First-principles data

crystal & space group & theory & remark & result & measured \\
\hline
CFeKO$_4$ & #62 & r2SCAN+U & - & net magnetic moment 0.0 μB/atom & - \\
MgN$_2$Sr$_2$ & #11 & DFT-HSE06 & - & computed least direct gap 0.89 eV & - \\
PtSb$_2$ & #225 & MACE-MPA-0 (machine-learned potential) & - & lowest optical phonon at the zone centre (negative if imaginary) 99.33 cm⁻¹ & - \\
MnRh4Ir & Cmmm & DFT-r2SCAN & - & net magnetic moment 0.3 μB/atom & - \\
Co$_3$La$_5$ & #2 & DFT-r2SCAN & - & elastic constant (C44) 13.5 GPa; elastic constant (C55) 14.1 GPa; elastic constant (C66) 9.5 GPa; elastic constant (C14) -0.9 GPa; elastic constant (C15) -0.1 GPa; elastic constant (C16) -2.6 GPa & - \\
Cs$_2$F$_5$NiOTl & #107 & r2SCAN+U & - & largest spin moment within a sphere 1.71 μB & - \\
AgTeY$_4$ & #62 & r2SCAN+rVV10 & - & formation energy -0.6 eV/atom & - \\
F$_5$Fr$_3$Li$_2$ & #42 & DFT-r2SCAN & - & hole mass (along a) 0.73 m_e; hole mass (along c) 3.2 m_e & - \\
C$_{28}$H$_{24}$Cu$_2$N$_6$O$_{12}$ & #2 & r2SCAN+rVV10 & - & electron density of states mass 19 m_e; effective density of conduction states at 300 K 2e+21 per cm³; distance to the next conduction band of its spin 0.44 eV; hole mass 16 m_e; hole density of states mass 8.0 m_e; effective density of valence states at 300 K 5.7e+20 per cm³ & - \\
tetragonal Si$_3$Ge(112) [diamond structure (110)]/cubic La$_2$O$_3$(110) stack & - & r2SCAN+rVV10 & - & work of separation 1.94 J/m²; shortest distance across 1.69 Å; interface dipole 3.53 eV & - \\
Li2TlHgF8 & I-4m2 & DFT-r2SCAN & - & hole mass (in the ab plane) 1.4 m_e & - \\
S$_4$SeY$_4$ & #2 & BEEF-vdW & - & computed band gap 0.0 eV & - \\
NiO & #139 & r2SCAN+rVV10 & - & shear modulus (Hill average) 101.1 GPa; Young's modulus (Hill average) 263.6 GPa; largest spin moment on one atom 1.693 μB; Poisson's ratio (Hill average) 0.304 & NiO (Fm-3m): shear modulus = 90.8 GPa (at 298 K, from the elastic constants), Young's modulus = 220 GPa (298 K, fully dense); NiO (R-3m): Poisson's ratio = 0.28 (single crystal, 298 K, Voigt-Reuss-Hill average of measured pseudocubic elastic constants); NiO (rock salt, Fm-3m): ordered moment = 2 μB (for Ni) \\
O$_6$PbPu$_2$ & #12 & r2SCAN shifted to the HSE06 gap & - & onset of direct absorption at 1 per μm 3.14 eV; computed onset above band gap 0.10 eV; onset of direct absorption at 10 per μm 3.32 eV; direct absorption at 589 nm 0.00 per μm; efficiency of an ideal solar cell 0.5 μm thick by direct absorption 3.2 % & - \\
HgMgSe$_4$Zn$_2$ & #121 & r2SCAN+rVV10 & - & specific heat at 300 K 0.282 J/(g K) & - \\
BaCu2GeSeS3 & P1 & r2SCAN + spin-orbit coupling & The undoped crystal's own electrons and holes change the coefficient by 10 μV/K or more up to 10¹⁸ per cm³ at 900 K, and the second set's often at heavier doping and lower temperature too. Those values hang on the gap, and on giving electrons and holes the same relaxation time. r2SCAN usually makes a gap too narrow. HSE06 gives these bands a gap of 1.60 eV & undoped Seebeck coefficient (best conducting, 600 K) -215 μV/K; undoped Seebeck coefficient (best conducting, 900 K) -159 μV/K; undoped Seebeck coefficient (second, 600 K) -5 μV/K; undoped Seebeck coefficient (second, 900 K) -30 μV/K; undoped Seebeck coefficient (third, 600 K) -283 μV/K; undoped Seebeck coefficient (third, 900 K) -190 μV/K & - \\